We ran GGA-PBEsol on TiNi4Au (space group F-43m) and found that its average volume per atom is 12.1 Å³ per atom.
When Al3BN4 (space group Cm) is calculated with r2SCAN shifted to the HSE06 gap, the absorption threshold for vertical transitions at α = 1 μm⁻¹ is 5.32 eV, the calculated excess of the optical onset over the energy gap is 0.04 eV, the absorption threshold for vertical transitions at α = 10 μm⁻¹ is 6.35 eV, the α at 589 nm (direct transitions only) is 0.00 per μm and the ideal PCE at 0.5 μm absorber thickness (direct transitions only) is 0.0 %.
We ran r²SCAN on KAtO3 (space group R3m) and found that its average volume per atom is 16.8 Å³ per atom.
We ran r²SCAN on Nb9Pt4Ga (space group I4/mcm) and found that its per-atom electron population of the occupied Nb(4d) states is 4.2, its normalized first moment of the occupied Nb 4d projected density of states about EF is -2.19 eV, its per-atom electron population of the occupied Pt(5d) states is 8.7, its normalized first moment of the occupied Pt 5d projected density of states about EF is -4.44 eV, its per-atom electron population of the occupied Ga(4s) states is 1.0 and its normalized first moment of the occupied Ga 4s projected density of states about EF is -7.13 eV.
We ran r²SCAN on Mo2Ga2C (space group P63/mmc) and found that its elastic shear modulus is 94 GPa and its elastic modulus is 237 GPa.
When La2Zr2O7 pyrochlore is calculated with LAK, the incompressibility is 165 GPa. In experiments on it, the bulk modulus is 168 GPa (powder, synchrotron XRD in a diamond anvil cell).
We ran r2SCAN shifted to the HSE06 gap on anhydrite II (CaSO4) and found that its absorption threshold for vertical transitions at α = 1 μm⁻¹ is 8.95 eV, its calculated excess of the optical onset over the energy gap is 0.86 eV, its absorption threshold for vertical transitions at α = 10 μm⁻¹ is 9.00 eV, its α at 589 nm (direct transitions only) is 0.00 per μm and its ideal PCE at 0.5 μm absorber thickness (direct transitions only) is 0.0 %.
We ran HSE06 + SOC on electrons in Mg2HgCdSe4 (space group I-42m) and found that its max. power factor/τ (T = 300 K) is 1.6 ×10¹⁰ W/(m K² s), its max. power factor/τ (T = 600 K) is 4.3 ×10¹⁰ W/(m K² s) and its max. power factor/τ (T = 900 K) is 7.8 ×10¹⁰ W/(m K² s).